Computed values

Compound; Space group; Case; Functional; Remark; Result; lab value
hexagonal AlVO₄ (aluminum vanadium oxide); P6₃mc, no. 186; hole-type charge carriers; HSE06 with spin–orbit coupling; -; "Seebeck coefficient at 300 K (doping 1e+18 per cm³) 766 μV/K; Seebeck coefficient at 300 K (doping 1e+19 per cm³) 568 μV/K; Seebeck coefficient at 300 K (doping 1e+20 per cm³) 370 μV/K; Seebeck coefficient at 300 K (doping 1e+21 per cm³) 172 μV/K"; -
zinc-blende BP; F-43m; -; BEEF-vdW; -; "longitudinal speed of sound 11.4 km/s; transverse speed of sound 7.47 km/s; Debye temperature 1068 K"; Debye temperature 985 K
rhombohedral SrHfO₃ (strontium hafnium oxide); R3̄, no. 148; -; r2SCAN meta-GGA; -; "shear modulus 54 GPa; Young's modulus 143 GPa"; "SrHfO3 (orthorhombic perovskite, Pnma): shear modulus 87.9 GPa (ceramic, 298 K, 91% dense, ultrasonic pulse-echo); SrHfO3 (perovskite, Pnma): Young's modulus 194 GPa"
cubic La₃YO₆ (lanthanum yttrium oxide); Ia3̄, no. 206; Mg_Y; r2SCAN with HSE06 band edges; further charges may be stable; "transition level above valence band (0/-1) 1.05 eV; transition level below conduction band (0/-1) 3.47 eV"; -
tetragonal Ca₈Y intermetallic; I4/mmm, no. 139; -; r2SCAN meta-GGA; -; "log moment slope with log volume 0.06; hydrostatic bulk modulus 19.9 GPa"; -
monoclinic C₁₅H₁₃N₅O₂; Pc, no. 7; -; r2SCAN+rVV10; -; "energy above hull 262 meV/atom; cohesive energy 5.09 eV/atom; density 1.43 g/cm³"; -
monoclinic HfFe₆Zn₆ intermetallic; C2/m, no. 12; V_Zn (q = 0) (site 3 of 3), cell size N_atoms = 26; HISS; -; "density of states within about 0.4 eV of the Fermi level 0.319 states/eV per atom; spin polarisation near the Fermi level -0.06 %; net spin moment of the cell 32.52 μB; largest spin moment on one atom 3.121 μB"; -
Lu4InN3; P63/mmc; (10-10) surface; r2SCAN meta-GGA; -; work function 2.95 eV; -
orthorhombic SrCaAu intermetallic; Pnma, no. 62; -; r2SCAN meta-GGA; -; states at Fermi level with spin-orbit coupling 0.71 per eV per atom; -
Si; -; In migration by the vacancy mechanism, diamond-cubic, on Si's site, paired with a vacancy of Si, charge -1; RPA+ on HSE06's orbitals; "In r2SCAN, at the lowest form, the triplet lies only +0.02 eV from the closed shell before it relaxes, and it has a path only in the smaller cell; r2SCAN's value in the smaller cell, where this and the later corrections are taken, differs from the larger cell's by 0.20 eV; The program warned of gap_may_close; this method missed its lab check"; migration barrier (in all three dimensions) 2.25 eV; -
bromellite (BeO); -; strained +1.8% in shear between [0001] and [11̄00]; r2SCANh; -; computed smallest direct gap 9.406 eV; unstrained BeO (wurtzite, P63mc): band gap 10.6 eV
orthorhombic CaPtGa₂ intermetallic; Cmcm, no. 63; (010) surface, Ca termination above 2 Ga; r2SCAN meta-GGA; -; surface energy 0.90 J/m2; -